{"formula": "(H3O)Cl5", "sg": "Pmn21", "xc": "r2SCAN+D4", "mean atomic volume [Å³ per atom]": 20.0}
{"formula": "tetragonal CaBe₃Zn", "sg": "No. 107", "xc": "r2SCAN meta-GGA", "mean atomic volume [Å³ per atom]": 14.7}
{"formula": "tetragonal Ba₃ZnTiN₄", "sg": "No. 129", "xc": "r2SCAN meta-GGA", "mean atomic volume [Å³ per atom]": 19.3}
{"formula": "In", "sg": "I4/mmm", "case": "+1% biaxial strain in the (001) plane", "lab value": "unstrained In (I4/mmm): volume = 26.02 Å³/atom (diffraction)", "xc": "AM05", "mean atomic volume [Å³ per atom]": 26.2}
{"formula": "SrRuPF", "sg": "P4/nmm", "xc": "r2SCAN+rVV10", "mean atomic volume [Å³ per atom]": 17.2}
{"formula": "orthorhombic SrCaLu₂O₅", "sg": "No. 63", "xc": "DFT (PBE)", "mean atomic volume [Å³ per atom]": 14.5}
{"formula": "BaMgTe2", "sg": "P2/m", "xc": "HSEsol", "mean atomic volume [Å³ per atom]": 38.2}
{"formula": "SrAl2Ge2", "sg": "P-3m1", "xc": "r2SCAN meta-GGA", "mean atomic volume [Å³ per atom]": 23.1}
{"formula": "CuAu-ordered GaAlN2", "sg": "P-4m2", "case": "+1% biaxial strain in the (001) plane", "xc": "PET-MAD-S 1.6 (machine-learned potential)", "mean atomic volume [Å³ per atom]": 11.0}
{"formula": "monoclinic LuCCl", "sg": "No. 12", "xc": "r2SCAN+rVV10", "mean atomic volume [Å³ per atom]": 18.3}
{"formula": "CoTiO2(OH)3", "sg": "P1", "xc": "r2SCAN+rVV10", "mean atomic volume [Å³ per atom]": 8.5}
{"formula": "defect chalcopyrite HgIn2Te4", "sg": "I-4", "lab value": "volume = 33.81 Å³/atom (diffraction)", "xc": "DFT (PBEsol)", "mean atomic volume [Å³ per atom]": 34.5}
{"formula": "tetragonal GaBN₂", "sg": "No. 122", "xc": "HSE06 hybrid DFT", "mean atomic volume [Å³ per atom]": 8.2}
{"formula": "tetragonal LiCa₂Mg", "sg": "No. 123", "xc": "r2SCAN meta-GGA", "mean atomic volume [Å³ per atom]": 31.8}
{"formula": "rhombohedral Sb", "sg": "R-3m", "case": "-1% uniaxial strain along [1-100]", "lab value": "unstrained Sb (R-3m): volume = 29.96 Å³/atom (4 K, diffraction)", "xc": "MACE-MPA-0 (machine-learned potential)", "remark": "doubtful: it relaxed to a cell whose proportions differ from the given one's by over 8%", "mean atomic volume [Å³ per atom]": 32.3}
{"formula": "tetragonal Mg(ClO₂)₂·6H₂O", "sg": "No. 137", "xc": "r2SCAN+rVV10", "mean atomic volume [Å³ per atom]": 10.6}